First-principles data

Task: estimate the PBEsol, quasi-harmonic to first order, at constant pressure, with the electrons' part, if any result for Y2RhB6 (space group Pmma).
Answer: isobaric heat capacity Cp at 300 K (PBEsol) 158.4 J/(mol K)

Experimentally, NiWO4 (P2/c) has a standard entropy of 118 J/(mol K) (monoclinic, 298 K) and a heat capacity of 29.1 cal/(mol K).
Task: estimate the harmonic phonons (r2SCAN+U, with PBEsol+U's Born charges) result for NiWO4 (space group P2/c).
Answer: ratio of upper to lower edge of the lowest phonon band gap (r2SCAN+U, 1 if no gap) 1, r2SCAN+U ZPE 73.2 meV atom⁻¹, S_vib (298 K, r2SCAN+U) 106.2 J/(mol K) and phonon heat capacity at 298 K in the harmonic approximation (r2SCAN+U) 109.8 J/(mol K)

Q: What does PBEsol, harmonic, at constant volume give for Ac4Rh3P (space group Pm-3m)?
A: The constant-volume heat capacity at 298 K (PBEsol, harmonic approximation) is 195.2 J/(mol K).

Q: What does GGA-PBEsol give for In3NP2 (space group P3m1)?
A: The entropy S at T = 298.15 K is 183.84 J/(mol K).

Q: What does PBEsol, quasi-harmonic to first order, at constant pressure give for hexagonal ReB2 (space group P6_3/mmc)?
A: The isobaric heat capacity Cp at 300 K (PBEsol) is 47.4 J/(mol K).

Measurements on LiI (Fm-3m) find a linear thermal expansion coefficient of 59.4 10⁻⁶/K (293 K), a Grüneisen parameter of 2.19 (NaCl structure, from thermal data), a heat capacity of 51.04 J/(mol K) (298 K) and a standard entropy of 85.7 J/(mol K) (298 K).
Task: estimate the PET-OMAD-S (machine-learned potential) result for LiI (space group Fm-3m).
Answer: average linear CTE at 300 K 36.44 10⁻⁶/K, macroscopic Grüneisen parameter at 300 K 1.542, Cp at 300 K 50.20 J/(mol K) and entropy S at T = 298.15 K 83.50 J/(mol K)

Q: What does PBEsol, harmonic give for RbCdSb (space group P6_3/mmc) (element: Rb)?
A: The top-to-bottom frequency ratio of the lowest-lying gap in the PBEsol phonon spectrum (1 when there is no gap) is 1.09, the E_ZPE from PBEsol phonons is 15.4 meV atom⁻¹, the vibrational entropy at 298 K (PBEsol) is 155.1 J/(mol K), the Rb-projected mean phonon frequency from PBEsol is 62 cm⁻¹, the PBEsol ⟨F⟩ of Rb is 21 N/m and the single-axis r.m.s. vibration amplitude of rubidium at 0 K calculated with the PBEsol functional is 0.0582 Å.

Q: What does r2SCAN+rVV10, harmonic give for PrPt4B (space group P6/mmm)?
A: The r2SCAN ratio of the top to the bottom of the first phonon gap (1 if gapless) is 1.76, the zero-point energy EZP from r2SCAN phonons is 32.3 meV atom⁻¹ and the harmonic vibrational entropy at 298 K from r2SCAN is 223.2 J/(mol K).

Q: What does PET-OMAD, anharmonic (SCPH), at 300 K (on a structure that the potential relaxed and DFT didn't) give for Ag2CaCdBr6 (space group R-3) (temperature: 300)?
A: The equilibrium volume at 300 K (SCPH, MLIP) is 28.20 Å^3/atom and the lattice vibrational entropy at T = 300 K (SCPH, ML force field) is 488 J/(mol K).

Q: What does self-consistent phonons (a learned potential corrected by PBEsol, on DFT's structure as the potential relaxed it when warm) give for KScOF2 (space group P4/mmm) (temperature: 300)?
A: The vibrational Helmholtz free energy F_vib at T = 300 K from SCPH calculations with a PBEsol-corrected interatomic potential is 7.2 meV atom⁻¹, the vibrational entropy at 300 K by SCPH in a potential corrected to PBEsol is 129.5 J/(mol K) and the SCPH phonon stabilisation temperature with an interatomic potential corrected to PBEsol is 0.0 K.

Task: estimate the a learned potential, harmonic, on a structure that the potential relaxed and DFT didn't result for Cd2V2O7 (space group P-31m).
Answer: ω_upper/ω_lower of the lowest phonon gap (MLIP, 1 if none) 1.06, zero-point vibrational energy (ZPVE) from a machine-learning interatomic potential 67.8 meV atom⁻¹ and MLIP vibrational entropy S_vib at 298 K 243 J/(mol K)

Task: estimate the r2SCAN, harmonic, at constant volume result for Li2BiInS4 (space group C2/c).
Answer: r2SCAN harmonic phonon heat capacity at 298 K 187.2 J/(mol K)

Q: What does r2SCAN, harmonic give for YCu26 (space group Fm-3m)?
A: The r2SCAN ratio of the top to the bottom of the first phonon gap (1 if gapless) is 1, the zero-point energy EZP from r2SCAN phonons is 29.8 meV atom⁻¹ and the harmonic vibrational entropy at 298 K from r2SCAN is 907 J/(mol K).

Measurements on InP (F-43m) find a linear thermal expansion coefficient of 4.5 10⁻⁶/K (300 K), a Grüneisen parameter of 0.6 (high-temperature value, thermal expansion), a heat capacity of 47 J/(mol K) (zincblende) and a standard entropy of 62.1 J/(mol K) (298.15 K, adiabatic calorimetry).
Task: estimate the GGA-PBEsol result for zinc-blende InP (space group F-43m).
Answer: average linear CTE at 300 K 4.428 10⁻⁶/K, macroscopic Grüneisen parameter at 300 K 0.603, Cp at 300 K 45.30 J/(mol K) and entropy S at T = 298.15 K 64.44 J/(mol K)

Task: estimate the PBEsol, quasi-harmonic to first order, at constant pressure, with the electrons' part, if any result for ScMg4Rh6P6 (space group Im-3m).
Answer: isobaric heat capacity Cp at 300 K (PBEsol) 393 J/(mol K)

Q: What does GGA-PBEsol give for Li2RhAl (space group F-43m)?
A: The lowest zone-centre optic mode frequency (negative when imaginary) is 234.4 cm⁻¹, the average linear CTE at 300 K is 13.45 10⁻⁶/K, the macroscopic Grüneisen parameter at 300 K is 1.319, the Cp at 300 K is 85.92 J/(mol K) and the entropy S at T = 298.15 K is 91.84 J/(mol K).